Simulation summary

Formula & Symmetry & System & experiment & Method & Result \\
\hline
CrBr2 & I41/a & - & CrBr2 (monoclinic, C2/m): formation enthalpy = -72.2 kcal/mol (298 K) & r²SCAN+U+rVV10 & formation energy -0.95 eV/atom \\
Sr3CaSi2S8 & #1 & - & - & r²SCAN & formation energy -1.79 eV/atom \\
CsRb2AlF6 & P4/nmm & - & - & r²SCAN & volume 17.9 Å³/atom \\
HfZr2TiSe8 & #10 & nanosheet, 2 layers & - & optB88-vdW & cleavage energy 0.40 J/m2 \\
Sb2BrClF4 & #6 & - & - & r²SCAN+rVV10 & magnetic moment 0.00 μB/atom \\
Li6SiSb & #123 & - & - & PBEsol with the coupling to phonons & Sommerfeld coefficient γ 6.97 mJ/(mol K²) \\
potassium manganese chloride (KMnCl3) & #127 & - & - & PBEsol+DMFT at 600 K & magnetic ions' share of the states at the poorer edge of the gap by DMFT, taken as 0 if there is no gap or a wide band sets it 0.0 %; mean lasting moment of the Mn atoms by DMFT 4.9 μB \\
thorium diselenide (ThSe2) & #189 & - & ThSe2 (Pnma): volume = 25.41 Å³/atom (diffraction) & rev-vdW-DF2 & volume 25.2 Å³/atom \\
Mg5CuAg3 & #162 & - & - & r²SCAN & least plasma energy over polarisations 6.81 eV; ratio of the second-greatest to the greatest of the three principal plasma energies 1 \\
Cs2NaRhI6 & #225 & - & - & r²SCAN+rVV10 & volume 38.7 Å³/atom \\
Heusler Co2MnSb & #225 & double counting: fixed, kelvin: 600 & - & PBEsol+DMFT at 600 K with a fixed double counting & magnetic ions' share of the states at the poorer edge of the gap by DMFT, taken as 0 if there is no gap or a wide band sets it 0.0 % \\
ordered Ge0.125Si0.875 & #115 & - & - & GGA-PBEsol & computed smallest direct gap 0.551 eV \\
CaAlO(BO3) & #37 & - & - & r²SCAN & lattice thermal conductivity in its best direction at 300 K by the Boltzmann equation in r2SCAN 4.66 W/(m K); free path beyond which half of the heat is carried at 300 K by the Boltzmann equation in r2SCAN 26.3 nm; mean lattice thermal conductivity with one isotope of each element at 300 K by the Boltzmann equation in r2SCAN 3.82 W/(m K); share of the heat-carrying phonons' scattering that is by four-phonon collisions at 300 K by the Boltzmann equation in r2SCAN 13 % \\
Sc2TcZn & #225 & - & - & GGA-PBEsol & magnetic moment 0.00 μB/atom \\
TaRuRhAl & #99 & - & - & GGA-PBEsol & elastic constant C13 199.4 GPa; elastic constant C33 311.0 GPa; elastic constant C44 113.0 GPa; Poisson's ratio (Hill average) 0.322; longitudinal speed of sound in a polycrystal 5.523 km/s; transverse speed of sound in a polycrystal 2.830 km/s \\
Li2PtH2 & #71 & - & - & r²SCAN & density 7.12 g/cm³; energy above competing phases -27 meV/atom; cohesive energy 3.25 eV/atom; states at Fermi level 0.07 per eV per atom \\